Task: estimate the r2SCAN+U result for KCoPdF6 [#1].
Answer: volumetric mass density 4.05 g/cm³ and signed distance to the hull of all other phases (positive above) 70 meV per atom

Task: estimate the DFT-LDA result for Hf2VB6 [#166].
Answer: density of electronic states g(E) within roughly 0.4 eV on either side of the Fermi level 0.248 states/eV per atom, modulus of rigidity (Hill average) 244.9 GPa, polycrystalline Young's modulus (Hill) 569.1 GPa, maximum zone-centre phonon frequency ω_max of the modelled cell 884.4 cm⁻¹, alloy formation enthalpy from the P6/mmm parent compounds HfB2 and VB2 74.11 meV per atom and isotropic Poisson ratio (VRH) 0.162

Q: What does r2SCAN+rVV10 give for Li2SrGeTe4 [#121]?
A: The volumetric mass density is 4.72 g/cm³, the signed distance to the hull of all other phases (positive above) is 6 meV per atom and the E_coh is 3.37 eV atom⁻¹.

Task: estimate the r2SCAN meta-GGA result for NaSnP [R3m].
Answer: atomic volume 25.8 A^3/atom

Q: What does r2SCAN+U give for BeAlMoO4 [Pnma]?
A: The net magnetization is 0.00 μB per atom.

Q: What does r2SCAN+D4 give for Sb2Te2Se [#160] (gap: HSE06, wavelength: 589, thickness: 500)?
A: The theoretical Kane energy parameter of the lowest vertical band-to-band transition is 0.71 eV.

Q: What does DFT (PBEsol) give for InAl2P3 [#156]?
A: The m_e* is 0.34 m_0.

Q: What does DFT (PBE) give for CaY3Si [#221]?
A: The theoretical band gap is 0.00 eV.

Q: What does DD-r2SCANH with spin-orbit coupling give for Y(OH)F2·H2O [#57]?
A: The theoretical band gap is 10.19 eV.

Task: estimate the HSE06 hybrid DFT result for Cs2KBiF6 [Fm-3m].
Answer: heat of formation -2.71 eV atom⁻¹

As measured, CaZn2Sb2 (P-3m1) has a volume of 25.50 Å³/atom (diffraction).
Q: What does PET-OMat-S (machine-learned potential) give for CaZn2Sb2 [#164]?
A: The atomic volume is 26.2 A^3/atom.

Q: What does the Bethe-Salpeter equation (on r2SCAN's bands) give for lithium orthoniobate [#31]?
A: The S_1 exciton binding energy (BSE) is 2.545 eV, the first bright exciton energy above S_1 is 155 meV, the energy difference ΔE between the first non-dark singlet state and the lowest singlet state is 32 meV, the total oscillator strength per unit volume of the lowest-energy bright exciton is 0.15 per nm³, the first bright exciton's oscillator strength in its most strongly absorbed polarisation is 0.5 per nm³ and the singlet–triplet exchange splitting of the lowest exciton is 434.1 meV.